{"compound": "cubic perovskite CaFeO3", "method": "GGA-PBEsol", "V/N [A^3/atom]": 10.3}
{"compound": "LaCoGe3", "space_group": "I4mm", "method": "DFT-LDA", "V/N [A^3/atom]": 17.6, "experiment": "volume = 18.67 Å³/atom (diffraction)"}
{"compound": "CaTiN2O8", "space_group": "P-3", "method": "MACE-MPA-0 (machine-learned potential)", "V/N [A^3/atom]": 10.7}
{"compound": "Zn5SnSi", "space_group": "P4/mmm", "method": "r2SCAN meta-GGA", "V/N [A^3/atom]": 17.4}
{"compound": "LaNi2In2", "space_group": "C2/m", "method": "r2SCAN meta-GGA", "V/N [A^3/atom]": 20.6}
{"compound": "Ba2Sc2(B2O5)(BO3)2", "space_group": "C2/c", "method": "r2SCAN meta-GGA", "V/N [A^3/atom]": 12.3, "experiment": "volume = 12.30 Å³/atom (diffraction)"}
{"compound": "Co2NbMoS6", "space_group": "R-3m", "method": "r²SCAN+rVV10", "V/N [A^3/atom]": 16.3}
{"compound": "LaNi2PO", "space_group": "Cmcm", "method": "PET-MAD-S 1.6 (machine-learned potential)", "V/N [A^3/atom]": 13.6}
{"compound": "Zr2Nb2CN3", "space_group": "P4mm", "method": "r2SCAN meta-GGA", "V/N [A^3/atom]": 11.6}
{"compound": "Sr2SnSb2", "space_group": "Immm", "method": "PET-OMAD-S (machine-learned potential)", "V/N [A^3/atom]": 31.4}
{"compound": "Rb2Cd5As4", "space_group": "Cmcm", "method": "r²SCAN+rVV10", "V/N [A^3/atom]": 26.7, "experiment": "volume = 26.81 Å³/atom (200 K, diffraction)"}
{"compound": "RuO2", "space_group": "P42/mnm", "system": "uniaxial strain ε = +0.5% along [100]", "method": "GGA-PBEsol", "V/N [A^3/atom]": 10.3, "experiment": "unstrained RuO2 (P42/mnm): volume = 10.45 Å³/atom (diffraction)"}
{"compound": "ReNCl", "space_group": "P4/nmm", "method": "GGA-PBEsol", "V/N [A^3/atom]": 15.4}
{"compound": "telluropalladinite (Pd9Te4)", "method": "r2SCAN meta-GGA", "V/N [A^3/atom]": 18.2, "experiment": "volume = 17.66 Å³/atom (diffraction)"}
{"compound": "FeSn2F6", "space_group": "P-1", "method": "r²SCAN+U+rVV10", "V/N [A^3/atom]": 14.6}
{"compound": "IrCu8", "space_group": "I4/mmm", "method": "r2SCAN meta-GGA", "V/N [A^3/atom]": 11.8}
{"compound": "NaMg2InSe4", "space_group": "I-42m", "method": "r²SCAN+rVV10", "V/N [A^3/atom]": 27.9}
{"compound": "Tl3BeCl5", "space_group": "I4/mcm", "method": "r²SCAN+rVV10", "V/N [A^3/atom]": 26.1}
{"compound": "Cs2TeI6", "space_group": "Fm-3m", "method": "HSE06 hybrid DFT", "V/N [A^3/atom]": 48.0}
{"compound": "MgV2O3", "space_group": "Immm", "method": "r²SCAN+U", "V/N [A^3/atom]": 9.8}
{"compound": "Hg6S4SeTe", "space_group": "Cm", "method": "Stillinger-Weber (force field)", "V/N [A^3/atom]": 26.9}
{"compound": "Ba3PtGa2", "space_group": "C2/c", "method": "r2SCAN meta-GGA", "V/N [A^3/atom]": 33.3}
{"compound": "Li3CoFeS4", "space_group": "P1", "method": "r2SCAN meta-GGA", "V/N [A^3/atom]": 18.3}
{"compound": "LaPdSi", "space_group": "I41md", "system": "uniaxial strain ε = +2.25% along [110]", "method": "HSE06 hybrid DFT", "V/N [A^3/atom]": 22.5}